Laboratory data

formula & method & cell volume \\
\hline
MnB2H8 (P-4n2, 22 atoms per cell, 295 K, diffraction) & experiment & 187.2 Å³, or 8.51 Å³ per atom \\
Nd2Mn3Cu9P7 (P-6, Z = 1, 173 K, X-ray diffraction) & experiment & 309.2 Å³, or 14.72 Å³ per atom \\
LaF3 (hexagonal, P-3c1, Z = 6) & experiment & 328.8 Å³, or 13.70 Å³ per atom \\
GaSe (R3m, hexagonal axes, Z = 6) & experiment & 292.1 Å³, or 24.34 Å³ per atom \\
H7C6IO3 (P21, Z = 2, 298 K, diffraction) & experiment & 387.4 Å³, or 11.40 Å³ per atom \\
Lu(FeGe)6 (P6/mmm, 13 atoms per cell, powder X-ray diffraction) & experiment & 181.9 Å³, or 13.99 Å³ per atom \\
IrTe2 (trigonal 1T (CdI2-type), P-3m1, 3 atoms per cell, single crystal, 300 K, powder XRD) & experiment & 72.27 Å³, or 24.09 Å³ per atom \\
CrHO2 (Pmn21, 8 atoms per cell, diffraction) & experiment & 62.55 Å³, or 7.82 Å³ per atom \\
AgPS3 (C2/m, Z = 4, diffraction) & experiment & 422.6 Å³, or 21.13 Å³ per atom \\
BaFe12O19 (magnetoplumbite (M-type), P63/mmc, 64 atoms per cell, 298 K) & experiment & 692.8 Å³, or 10.83 Å³ per atom \\
C14H8N2O6U (P-1, 31 atoms per cell, 293 K, diffraction) & experiment & 354.4 Å³, or 11.43 Å³ per atom \\
CaZrAl9BO18 (P63, Z = 2, diffraction) & experiment & 557.3 Å³, or 9.29 Å³ per atom \\
GaN (zincblende, F-43m, Z = 4, grown from Na-Ga melt) & experiment & 91.24 Å³, or 11.41 Å³ per atom \\
Sm2O3 (C-type (cubic Mn2O3 type), Ia-3, 80 atoms per cell) & experiment & 1293 Å³, or 16.16 Å³ per atom \\
Fe2Nb (Laves, P63/mmc, Z = 4, phase within Nd-Fe-B magnet alloy) & experiment & 158.3 Å³, or 13.20 Å³ per atom \\
Ga (Cmce, 8 atoms per cell, 293 K) & experiment & 156.8 Å³, or 19.60 Å³ per atom \\